Calculated properties

| formula | space group | case | method | remark | result | lab value |
|---|---|---|---|---|---|---|
| CuPt-ordered Ga₀.₅Al₀.₅As | R3m | (112̄0) face, 14.0 Å film | PBE+D3(BJ) | - | surface ionization potential (IP) 5.11 eV | - |
| ordered SrZr₀.₅Ti₀.₅O₃ | I4/m | (100) face, 8.4 Å film | PBE | - | surface ionization potential (IP) 6.13 eV | - |
| CaCd₂C₃N₆ | C2/m | (010) face, 10.7 Å film | PBEsol | - | surface ionization potential (IP) 5.37 eV | - |
| rock-salt GeTe | Fm3̄m | (100) face, 6.0 Å film | RPBE | - | surface ionization potential (IP) 3.86 eV | - |
| MgSbSe₃ | - | 2D form | revPBE+D3(BJ) | - | ionization potential (IP) 6.28 eV | - |
| magnesium oxide MgO | - | (110) face, 6.0 Å film | MS2 | - | surface ionization potential (IP) 4.83 eV | MgO (Fm-3m): surface ionisation energy = 6.7 eV (MIES) |
| U2V2O11 | C2/m | (100) surface | r2SCAN+rVV10 | - | surface ionization potential (IP) 6.78 eV | - |
| ordered Mg₀.₂₅Zn₀.₇₅O | P3m1 | (112̄0) face, 4.9 Å film | PBE+D3 | - | surface ionization potential (IP) 5.93 eV | - |
| zinc-blende ZnS | F4̄3m | (110) face | r2SCAN | - | surface ionization potential (IP) 6.31 eV | surface ionisation energy = 7.5 eV ((110) face, photoemission) |
| ordered Sn₀.₂₅Si₀.₂₅Ge₀.₅ | P3m1 | (112̄0) face, 8.2 Å film, hydrogen-capped | PBEsol | - | surface ionization potential (IP) 4.68 eV | - |
| tantalum niobium oxide TaNbO₅ | P2₁/m | (010) face, 7.7 Å film | PBEsol | - | surface ionization potential (IP) 6.51 eV | - |
| LiGaO2 | Pna21 | (100) surface, 13.5 Å film | HSE06 | - | surface ionization potential (IP) 6.79 eV | - |
| ordered In₀.₅GaAl₀.₅S₃ | Cm | 2D form, 1 layer | HSE06@PBE | doubtful | surface ionization potential (IP) 6.81 eV | - |
| LiCdSb | F-43m | (110) surface | r2SCAN+rVV10 | - | surface ionization potential (IP) 4.19 eV | - |
| ordered HgS₀.₅Se₀.₅ | P3m1 | (112̄0) face, 4.3 Å film | PBE+D4 | - | surface ionization potential (IP) 5.65 eV | - |
| zinc oxide ZnO | - | (101̄0) face, 8.4 Å film | PBE+U | - | surface ionization potential (IP) 6.19 eV | surface ionisation energy = 7.82 eV ((10-10) face) |
| indium gallium phosphide InGa₂P₃ | P6₃mc | (101̄0) face, 6.8 Å film | r2SCAN | - | surface ionization potential (IP) 5.32 eV | - |
| In₂AlAsSb₂ | P3m1 | (112̄0) face, 9.0 Å film | PBE | - | surface ionization potential (IP) 4.79 eV | - |
| ordered Ge₀.₅Sn₀.₅O₂ | Cmmm | (010) face, 13.1 Å film | PBE | - | surface ionization potential (IP) 7.40 eV | - |
| Mg3ZnO4 | P4/mmm | (110) surface, 6.3 Å film | PBE | - | surface ionization potential (IP) 4.61 eV | - |
| aluminum oxide Al₂O₃ | P3₁21 | (0001) face, 5.5 Å film | HSE06@PBE | - | surface ionization potential (IP) 8.25 eV | - |
| orthorhombic SrSnO₃ | Pnma | (100) face, 11.6 Å film | PBE | - | surface ionization potential (IP) 6.02 eV | SrSnO3 (Pnma): surface ionisation energy = 7.923 eV (film, 11 nm, in situ UPS) |
| ordered In₀.₅Ga₀.₅S₀.₅Se₀.₅ | R3m | 2D form, 1 layer | PBE+D3(BJ) | doubtful | surface ionization potential (IP) 6.39 eV | - |
| rock-salt CaSe | Fm3̄m | (110) face, 8.4 Å film | HSE06 | - | surface ionization potential (IP) 5.06 eV | - |